DFT results

r²SCAN gives AsInO4 (Cmmm) (remark: without LO-TO splitting) a highest zone-center phonon of 800 cm⁻¹.

PBEsol predicts that LaLuY2O6 (Pm) (+1% uniaxial strain along [100]) (remark: without LO-TO splitting) has a highest zone-center phonon of 576 cm⁻¹.

PET-MAD-S 1.6+D3(BJ) (machine-learned potential) gives Bi2Sb2Te3S3 (Pm) (remark: without LO-TO splitting) a highest zone-center phonon of 248 cm⁻¹.

PET-OMat-S (machine-learned potential) predicts that intermetallic Ta3Mo4 (I4mm) (remark: without LO-TO splitting) has a highest zone-center phonon of 249 cm⁻¹.

PET-MAD-S 1.6 (machine-learned potential) gives AlCaN3Si (P21) (remark: without LO-TO splitting) a highest zone-center phonon of 902 cm⁻¹.

r2SCAN+rVV10 gives AsGaSeSi (P3m1) (remark: without LO-TO splitting) a highest zone-center phonon of 450 cm⁻¹.

PBEsol gives intermetallic Sc3Ru2Al (P4/mmm) (remark: without LO-TO splitting) a highest zone-center phonon of 327 cm⁻¹.

PET-MAD-S 1.6 (machine-learned potential) predicts that CGeNbZr (P-3m1) (remark: without LO-TO splitting) has a highest zone-center phonon of 570 cm⁻¹.

PBEsol gives intermetallic NbAg2 (P6/mmm) (remark: without LO-TO splitting) a highest zone-center phonon of 202 cm⁻¹.

r²SCAN gives Ga5AlAs6 (C222) (remark: without LO-TO splitting) a highest zone-center phonon of 364 cm⁻¹.

r²SCAN gives HfTiN (P3m1) (remark: without LO-TO splitting) a highest zone-center phonon of 528 cm⁻¹.

HSE06 gives Hf2OSi (P63/mmc) (remark: without LO-TO splitting) a highest zone-center phonon of 464 cm⁻¹.

r²SCAN predicts that Cu2ZnSiS4 (Pc) (+0.75% biaxial strain in the (001) plane) (remark: without LO-TO splitting) has a highest zone-center phonon of 504 cm⁻¹.

r²SCAN gives strontium tin oxide (SrSnO3) (Imma) (remark: without LO-TO splitting) a highest zone-center phonon of 764 cm⁻¹.

SevenNet-0 (machine-learned potential) predicts that Mn5Al2 (R-3m) (remark: without LO-TO splitting) has a highest zone-center phonon of 341 cm⁻¹.

HSE06 predicts that intermetallic La2Au (Fm-3m) (remark: without LO-TO splitting) has a highest zone-center phonon of 84 cm⁻¹.

SevenNet-l3i5 (machine-learned potential) gives InOScSe2 (P4/nmm) (remark: without LO-TO splitting) a highest zone-center phonon of 517 cm⁻¹.

PBEsol+U predicts that CoNiO6Te (P42nm) (remark: without LO-TO splitting) has a highest zone-center phonon of 729 cm⁻¹.

r2SCAN+U gives h-InMnO3 (P63cm) (remark: without LO-TO splitting) a highest zone-center phonon of 731 cm⁻¹. As measured, it has a highest zone-centre phonon of 680 cm⁻¹ (hexagonal ferroelectric P6_3cm, 10 K, polarised Raman spectroscopy).

SevenNet-0 (machine-learned potential) gives SrAc2S2H4 (I4/mmm) (remark: without LO-TO splitting) a highest zone-center phonon of 972 cm⁻¹.

r²SCAN predicts that OsGaIn (I4mm) (remark: without LO-TO splitting) has a highest zone-center phonon of 231 cm⁻¹.

vdW-DF2 gives zinc cadmium oxide (ZnCdO2) (P4/mmm) (+1.2% uniaxial strain along [001]) (remark: without LO-TO splitting) a highest zone-center phonon of 407 cm⁻¹.

HSE12 gives intermetallic MnCuAl (P4/nmm) (remark: without LO-TO splitting) a highest zone-center phonon of 363 cm⁻¹.

PET-OMat-S (machine-learned potential) predicts that magnesium tin telluride (Mg4SnTe5) (Imm2) (remark: without LO-TO splitting) has a highest zone-center phonon of 263 cm⁻¹.

SOGGA11 gives B20 RuSi (+1% uniaxial strain along [110], other dimensions held) (remark: without LO-TO splitting) a highest zone-center phonon of 435 cm⁻¹.

PET-MAD-S 1.6+D3(BJ) (machine-learned potential) predicts that intermetallic Rb2CdZnBi2 (P-6m2) (remark: without LO-TO splitting) has a highest zone-center phonon of 159 cm⁻¹.

PBEsol gives titanium nitride (Ti2N) (R-3m) (remark: without LO-TO splitting) a highest zone-center phonon of 635 cm⁻¹.

rVV10 predicts that C34H26 (P-1) (at 0.5 GPa) (remark: without LO-TO splitting) has a highest zone-center phonon of 3127 cm⁻¹.

r²SCAN predicts that rhombohedral BaO3Ti (R3m) (+1% biaxial strain in the (10-10) plane) (remark: without LO-TO splitting) has a highest zone-center phonon of 539 cm⁻¹. As measured, unstrained BaO3Ti (R3m) has a highest zone-centre phonon of 522 cm⁻¹ (single crystal, Raman scattering).